Formula  Space group  Case  experimental value  Theory  Result
VWC2  P6_3/mmc, No. 194  -  -  DFT-r2SCAN  crystal density 10.78 g/cm3; cohesive energy 7.19 eV atom⁻¹; density of states at the Fermi level 0.21 per eV per atom
wurtzite BeO  P6_3mc, No. 186  at 20 GPa  BeO (P63mc) at ambient pressure: density = 3.01 g/cm³ (theoretical density); BeO (hexagonal, P63mc) at ambient pressure: a = 2.698, c = 4.38 Å  DFT-PBEsol  lattice parameter along the a axis 2.625 Å; lattice constant c 4.263 Å; crystal density 3.266 g/cm3; nearest-neighbor distance averaged over all atoms 1.603 Å; shortest bond length from Be to its first coordination sphere 1.603 Å; largest Be–ligand distance in the first coordination shell 1.609 Å
Ba2FeTe3  P-6, No. 174  -  -  DFT-r2SCAN  largest local magnetic moment (spin contribution) 3.374 Bohr magnetons
MoF3  R-3, No. 148  -  MoF3 (R-3c): density = 4.64 g/cm³  r2SCAN+U  crystal density 4.23 g/cm3; decomposition energy (negative if stable) 112 meV atom⁻¹
Sm3Hg5  Cmcm, No. 63  -  -  DFT-PBEsol  ΔE(f → empty bands) in the Hubbard-I limit 5.6 eV
BaLa2BeO5  I4/mcm, No. 140  -  -  DFT-HSE06  calculated VBM–CBM gap 5.08 eV
c-BN  -  -  volume = 5.91 Å³/atom (diffraction)  non-SCC DFTB (tight binding)  atomic volume 6.3 A^3/atom
LiSr2PdH6  P4/mmm, No. 123  no spin  -  DFT-r2SCAN  crystal density 4.34 g/cm3; cohesive energy 2.89 eV atom⁻¹; density of states at the Fermi level 0.165 per eV per atom
NaNbSi2O7·3H2O  P1, No. 1  -  -  DFT-r2SCAN  crystal density 2.90 g/cm3; decomposition energy (negative if stable) 24 meV atom⁻¹; cohesive energy 5.00 eV atom⁻¹
Mn3MoO6  R-3m, No. 166  -  -  r2SCAN+U  heat of formation -1.80 eV atom⁻¹
NbSi4C5  R3m, No. 160  -  -  GFN1-xTB (tight binding)  density of electronic states g(E) within roughly 0.2 eV on either side of the Fermi level 0.436 states/eV per atom
rock-salt LiH  -  at 10 GPa  LiH (Fm-3m) at ambient pressure: density = 0.78 g/cm³ (relative density); LiH (fcc, Fm-3m) at ambient pressure: a = 4.083 Å  DFT-PBEsol  lattice parameter along the a axis 3.728 Å; crystal density 1.019 g/cm3; nearest-neighbor distance averaged over all atoms 1.864 Å; shortest bond length from H to its first coordination sphere 1.864 Å; largest H–ligand distance in the first coordination shell 1.864 Å; relative volume change -17.38 %